When pyrochlore yttrium dititanate is calculated with PBE+D3, the volume is 11.7 Å³/atom. Experimentally, it has a volume of 11.70 Å³/atom (293 K, diffraction). When trigonal cesium hexachlorocerate(IV) (Cs2CeCl6) (P-3m1) is calculated with r²SCAN+rVV10, the volume is 31.7 Å³/atom. In the lab, it shows a volume of 32.48 Å³/atom (diffraction). When tetragonal FeIrRh2 (I4/mmm) is calculated with r2SCAN, the volume is 13.5 Å³/atom. When monoclinic Ni3Pd7 (C2/m) is calculated with r2SCAN, the volume is 13.9 Å³/atom. We ran r2SCAN on rhombohedral CN3NbTi3 (R3m) and found that its volume is 10.0 Å³/atom. We ran optB88-vdW on W5B21 (P63/m) and found that its volume is 8.6 Å³/atom. We ran HISS on triclinic Hf4Mg3Zr2 (P-1) and found that its volume is 23.1 Å³/atom. When tetragonal HfO10V2W (P4) (at 7.5 GPa) is calculated with HSE06, the volume is 12.0 Å³/atom. When Os3Ir (Pmmn) is calculated with r2SCAN, the volume is 14.0 Å³/atom. When tetragonal Al4AuGa2La (P4/mmm) is calculated with mBEEF, the volume is 19.3 Å³/atom. When rhombohedral HgPb3S3Se (R3m) is calculated with HISS, the volume is 25.4 Å³/atom. When tetragonal LaRu2Ta2 (I4/mmm) is calculated with r2SCAN, the volume is 20.9 Å³/atom. We ran r²SCAN+U on monoclinic Ca2MnO6Ta (P21/m) and found that its volume is 11.8 Å³/atom. When trigonal CGaHf3N (P-3m1) is calculated with r2SCAN, the volume is 14.5 Å³/atom. We ran r²SCAN+U on Ba3CuSb2O9 (C2/m) and found that its volume is 13.7 Å³/atom. When C13H13ClFNO6 (P21) is calculated with r²SCAN+rVV10, the volume is 9.8 Å³/atom. We ran r2SCAN on tetragonal AlCuHf2 (P4/mmm) and found that its volume is 17.5 Å³/atom. We ran r2SCAN on Na3PSe3S (R3c) and found that its volume is 23.8 Å³/atom. When triclinic AlGa3O3 (P-1) is calculated with r2SCAN, the volume is 13.5 Å³/atom. We ran PBEsol on LaHfP2 (R-3m) and found that its volume is 21.3 Å³/atom. When ZnCd5SeSTe4 (P3m1) (2 + 2 superlattice) is calculated with PET-OMat-S+D3(BJ) (machine-learned potential), the volume is 30.9 Å³/atom. When rhombohedral AsPt11S24 (R-3) is calculated with rev-vdW-DF2, the volume is 18.4 Å³/atom. When tetragonal NbW8 (I4/mmm) is calculated with r2SCAN, the volume is 16.1 Å³/atom. We ran HISS+SOC on cubic Be2Zn (Fd-3m) and found that its volume is 9.9 Å³/atom.